Calculated properties

MACE-MPA-0 (machine-learned potential) predicts that BaTa4O6 in P4/mmm, #123 has a cell volume per atom of 13 A^3/atom. PET-OMat-S (machine-learned potential) predicts that CaIrSn2 in Cmcm, #63 has a cell volume per atom of 23 A^3/atom. HSE gives Hf3Mn2Ag in P4/mmm, #123 (5 GPa) a cell volume per atom of 17 A^3/atom. SevenNet-0 (machine-learned potential) predicts that SnGe8Pb3 in Pmm2 (at 1 GPa) (remark: doubtful: it relaxed to a cell whose proportions differ from the given one's by over 8%) has a cell volume per atom of 29 A^3/atom. rev-vdW-DF2 gives NbWRu6Si4 in I4/mmm a cell volume per atom of 13 A^3/atom. r²SCAN gives Ca2NiZn2 in C2/m, #12 a cell volume per atom of 22 A^3/atom. AM05 gives rocksalt AlN a cell volume per atom of 8 A^3/atom. Experimentally, AlN (P63mc) has a volume of 10.43 Å³/atom (diffraction). PET-OMat-S (machine-learned potential) gives Cd2SiS4 in I-42m, #121 (+1% strain applied along the [100] axis) a cell volume per atom of 26 A^3/atom.